According to r²SCAN, Ir2Al9 (space group P21/c, no. 14) has an Im ε_inter at ħω = 3 eV of 23 and an Im ε_inter at ħω = 5 eV of 9.6. According to r²SCAN, hafnium tetrafluoride (space group P21/c, no. 14) (calculated at 300 K) has a cutoff frequency for 50% of the phonon heat transport in 100 nm grains of 67 cm-1 and a cutoff frequency for 90% of the phonon heat transport in 100 nm grains of 190 cm-1. At the HSE06 level, KSc(SO4)2 (space group P-3m1, no. 164) shows a computed minimum direct band gap of 6.19 eV and a computed energy gap including spin-orbit interaction of 6.11 eV. At the r²SCAN level, ZrPd4Zn3 (space group R-3m) shows a heat of formation of -0.61 eV per atom. At the HSE06 level, HgTlCl (100) (space group P4/nmm, no. 129) (10.9 Å thin film) (remark: doubtful: it includes the strain energy of another functional's geometry) shows a surface energy σ of 0.11 J/m^2. According to r2SCAN+D3(BJ), YRhPdZn (space group F-43m, no. 216) has a DOS near EF (about ±0.2 eV) of 0.499 states/eV per atom and a ⟨vF⟩ of 4.411 10⁵ m/s. According to r2SCAN+rVV10 with HSE06 band edges, ScRh3(100) on CuInTe2(001) (remark: this method failed a lab check: a barrier's change between two metals on one substrate) has a Schottky barrier height for electrons of 0.51 eV and a Schottky barrier height for holes of 0.32 eV. According to r2SCAN+rVV10, C16H16CoN2O4 (space group P-1) has a stiffness coefficient c24 of 4.8 GPa, a stiffness coefficient c25 of -6.4 GPa, a stiffness coefficient c26 of 4.2 GPa, a stiffness coefficient c34 of 32.7 GPa, a stiffness coefficient c35 of -18.2 GPa and a stiffness coefficient c36 of -6.6 GPa. According to LDA, C2Br3N (space group Cmc21) (at 3 GPa) has a computed minimum direct band gap of 2.443 eV. According to r²SCAN, Eu3MgTa2O9 (space group P-3m1, no. 164) has a nearest-neighbour Ta–O distance of 1.92 Å, a nearest-neighbour Mg–O distance of 2.03 Å and a nearest-neighbour Eu–O distance of 2.80 Å. At the r²SCAN level, Ba6O5F (10-1) (space group C2/m, no. 12) (Ba-terminated, with Ba5O5F beneath) shows an outward shift δz of outer Ba atoms with respect to mid-slab of 0.14 Å. At the r2SCAN+rVV10 with HSE06 band edges level, CoGa(110) on K2Se(110) (remark: this method failed a lab check: a barrier's change between two metals on one substrate) shows a Schottky barrier height for electrons of 1.28 eV and a Schottky barrier height for holes of 1.68 eV. At the r²SCAN level, lead(II) oxide (space group P213, no. 198) shows a computed energy gap of 2.64 eV. As measured, PbO (tetragonal alpha-PbO (litharge), P4/nmm) has a band gap of 1.8 eV (single crystal, reflectivity). According to HISS, BaMgS2 (010) (space group Pmmn, no. 59) (12.5 Å thin film) has a surface EA of 2.15 eV. According to r2SCAN+rVV10, Na3Cr2SbTe6 (space group C2/m) has an electric field gradient (EFG) Vzz at chromium nuclei of 0.19 ×10²¹ V/m², a quadrupole asymmetry parameter for chromium of 0.13, a modulus of the chromium nuclear quadrupole coupling e²Qq/h of 0.689 MHz, a frequency of the uppermost Cr NQR line of 0.346 MHz, an electric field gradient (EFG) Vzz at antimony nuclei of 1.17 ×10²¹ V/m² and a quadrupole asymmetry parameter for antimony of 0.32. At the r2SCAN+rVV10 level, Al(HPO4)(H2PO4)·H2O (space group P21/c, no. 14) shows a computed energy gap of 6.41 eV.